According to PBEsol+DMFT, tetragonal dititanium carbide (Ti2C) [I4_1/amd, no. 141] has an electronic heat capacity coefficient of 6.000 mJ/(mol K²).
At the DFT (r2SCAN) level, cubic intermetallic Sr2Pd [Fm-3m, no. 225] shows a frequency of the lowest Γ-point optical mode (negative values denote imaginary frequencies) of 98.91 cm^-1, a CP(T = 300 K) of 75.33 J/(mol K) and a standard entropy at 298.15 K of 145.41 J/(mol K).
At the PBEsol+DMFT level, monoclinic C2 Pb1 Sn1 Ti4 [P2/m, no. 10] shows an electronic heat capacity coefficient of 14.272 mJ/(mol K²).
At the DFT (r2SCAN) level, hexagonal zirconium iron silicide (Zr2Fe3Si) [P6_3/mmc, no. 194] shows an energy above the convex hull of 0.0 meV/atom, an energy of cohesion of 5.46 eV atom⁻¹, a density of states at the Fermi level of 0.43 per eV per atom, a band value of the electronic specific heat coefficient of 6.12 mJ/(mol K²) and a D_calc of 7.15 g/cm^3.
At the DFT (r2SCAN) level, tetragonal intermetallic Y2Ag2Sn [P4/mbm, no. 127] shows an energy above the convex hull of 88 meV/atom, an energy of cohesion of 3.92 eV atom⁻¹, a density of states at the Fermi level of 0.50 per eV per atom, a band value of the electronic specific heat coefficient of 5.85 mJ/(mol K²), a D_calc of 7.16 g/cm^3 and an energy of formation including the spin-orbit interaction of -0.475 eV atom⁻¹.
According to r²SCAN, harmonic, rhombohedral intermetallic Sc2Cu5Ga3 [R-3m, no. 166] has a high-to-low edge ratio of the lowest-lying vibrational band gap at the r2SCAN level (1 if no gap opens) of 1, a zero-point vibrational energy (ZPVE) from the r2SCAN meta-GGA of 29.6 meV/atom and a r2SCAN vibrational entropy at 298 K of 346 J/(mol K).
According to PBEsol+DMFT, Ni12AlP3 [P4/mmm] has an electronic heat capacity coefficient of 26.30 mJ/(mol K²).
According to DFT (r2SCAN), monoclinic intermetallic La3AuGa3 [C2/m, no. 12] has an energy above the convex hull of 47 meV/atom, an energy of cohesion of 4.15 eV atom⁻¹, a density of states at the Fermi level of 0.56 per eV per atom, a band value of the electronic specific heat coefficient of 9.31 mJ/(mol K²), a D_calc of 7.46 g/cm^3 and an energy of formation including the spin-orbit interaction of -0.770 eV atom⁻¹.
According to DFT (r2SCAN), trigonal cesium barium technetium oxide (Cs3BaTc2O8) [P-3m1, no. 164] has an energy above the convex hull of 51 meV/atom, an energy of cohesion of 4.80 eV atom⁻¹, a density of states at the Fermi level of 0.56 per eV per atom, a band value of the electronic specific heat coefficient of 18.6 mJ/(mol K²) and a D_calc of 4.63 g/cm^3.
According to r²SCAN+rVV10, monoclinic As1 Cd2 Sb3 Sn2 [C2, no. 5] has a phonon entropy Sph(50 K) of 69.6 J/(mol K), a phonon entropy Sph(100 K) of 154.4 J/(mol K), a phonon entropy Sph(200 K) of 272.8 J/(mol K), a phonon entropy Sph(298 K) of 348.8 J/(mol K), a phonon entropy Sph(600 K) of 485.6 J/(mol K) and a phonon entropy Sph(1000 K) of 587.2 J/(mol K).
At the r²SCAN+U level, rhombohedral strontium nickel oxide (Sr4NiO6) [R-3c, no. 167] shows a constant-volume heat capacity at 50 K of 38 J/(mol K), a constant-volume heat capacity at 100 K of 103 J/(mol K), a constant-volume heat capacity at 200 K of 190 J/(mol K), a constant-volume heat capacity at 298 K of 229 J/(mol K), a constant-volume heat capacity at 600 K of 262 J/(mol K) and a constant-volume heat capacity at 1000 K of 270 J/(mol K).
At the PBEsol+DMFT level, HoCo3B2 [P6/mmm] (+3% uniaxial strain along [11-20]) shows an electronic heat capacity coefficient of 9.252 mJ/(mol K²).
At the DFT (r2SCAN) level, orthorhombic calcium manganese aluminum selenide (Ca2MnAlSe5) [Cmc2_1, no. 36] shows an energy above the convex hull of 70 meV/atom, an energy of cohesion of 4.09 eV atom⁻¹, a density of states at the Fermi level of 0.19 per eV per atom, a band value of the electronic specific heat coefficient of 3.96 mJ/(mol K²) and a D_calc of 4.30 g/cm^3.
At the DFT (r2SCAN) level, tetragonal Bi2 Ho1 I1 O4 [P4/mmm, no. 123] shows a phonon entropy Sph(50 K) of 32.0 J/(mol K), a phonon entropy Sph(100 K) of 85.6 J/(mol K), a phonon entropy Sph(200 K) of 172.0 J/(mol K), a phonon entropy Sph(298 K) of 236.0 J/(mol K), a phonon entropy Sph(600 K) of 364.8 J/(mol K) and a phonon entropy Sph(1000 K) of 464.0 J/(mol K).
According to DFT (r2SCAN), tetragonal intermetallic Sr2MgPd3Ga4 [P-4m2, no. 115] has an energy above the convex hull of 82 meV/atom, an energy of cohesion of 3.52 eV atom⁻¹, a density of states at the Fermi level of 0.57 per eV per atom, a band value of the electronic specific heat coefficient of 13.5 mJ/(mol K²) and a D_calc of 6.40 g/cm^3.
At the PBEsol+DMFT level, tetragonal lutetium cobalt silicide (LuCoSi) [P4/nmm, no. 129] shows an electronic heat capacity coefficient of 6.351 mJ/(mol K²).
According to DFT-PBEsol, cubic intermetallic RuPt3 [Pm-3m, no. 221] has a mean linear thermal expansivity at 300 K of 7.897 10⁻⁶/K, a Grüneisen constant γ at 300 K of 2.528, a CP(T = 300 K) of 101.76 J/(mol K) and a standard entropy at 298.15 K of 149.72 J/(mol K).
At the DFT (r2SCAN) level, monoclinic intermetallic Ag2ZnAl2 [C2/c, no. 15] shows an energy above the convex hull of 40 meV/atom, an energy of cohesion of 2.88 eV atom⁻¹, a density of states at the Fermi level of 0.22 per eV per atom, a band value of the electronic specific heat coefficient of 2.65 mJ/(mol K²) and a D_calc of 6.96 g/cm^3.
At the r²SCAN+DMFT at 600 K with a fixed double counting, paramagnetic level, C54 titanium disilicide [Fddd, no. 70] (double counting: fixed, bands: r2scan, kelvin: 600) shows an Eg (DMFT, paramagnetic) of 0.0 eV, a DMFT quasiparticle mass enhancement m*/mb of 1.10, a γ per formula unit (DMFT) of 2.6 mJ/(mol K²), a DMFT long-time local moment along one axis in the paramagnetic state, maximum over sites of 0.00 Bohr magnetons and a maximum root-mean-square z component of the instantaneous local moment in DMFT of 1.63 Bohr magnetons. Experimentally, TiSi2 (Fddd) has a Sommerfeld coefficient of 3.36 mJ/(mol K²) (from 1.6 to 22 K, from the heat capacity, on a single crystal). Experimentally, TiSi2 (face-centred orthorhombic, Fddd) has a band gap of 0 eV (a metal, no gap).
At the PBEsol+DMFT level, tetragonal Ag2 Ni1 O2 Se2 Sr2 (100) [I4/mmm, no. 139] (thickness t = 5.9 Å) shows an electronic heat capacity coefficient of 4.032 mJ/(mol K²).
At the DFT (r2SCAN) level, Li2TiTaIr2Ga2 [P-4m2] shows an energy above the convex hull of 0.0 meV/atom, an energy of cohesion of 5.14 eV atom⁻¹, a density of states at the Fermi level of 0.81 per eV per atom, a band value of the electronic specific heat coefficient of 15.36 mJ/(mol K²), a D_calc of 11.24 g/cm^3 and an energy of formation including the spin-orbit interaction of -0.679 eV atom⁻¹.
According to DFT (r2SCAN), hexagonal C2 Cr4 Ga1 S1 [P-6m2, no. 187] has an energy above the convex hull of 21 meV/atom, an energy of cohesion of 4.63 eV atom⁻¹, a density of states at the Fermi level of 0.24 per eV per atom, a band value of the electronic specific heat coefficient of 4.56 mJ/(mol K²) and a D_calc of 5.89 g/cm^3.
At the PBEsol+DMFT level, a (101) film of Ti3MoCo2 (about 9 Å thick ({310} on the underlying cubic axes), with Ir for the outermost Co) shows an electronic heat capacity coefficient of 27.348 mJ/(mol K²).
According to PBEsol+DMFT, tetragonal Ca1 N1 Ni1 P1 [P4/nmm, no. 129] has an electronic heat capacity coefficient of 2.952 mJ/(mol K²).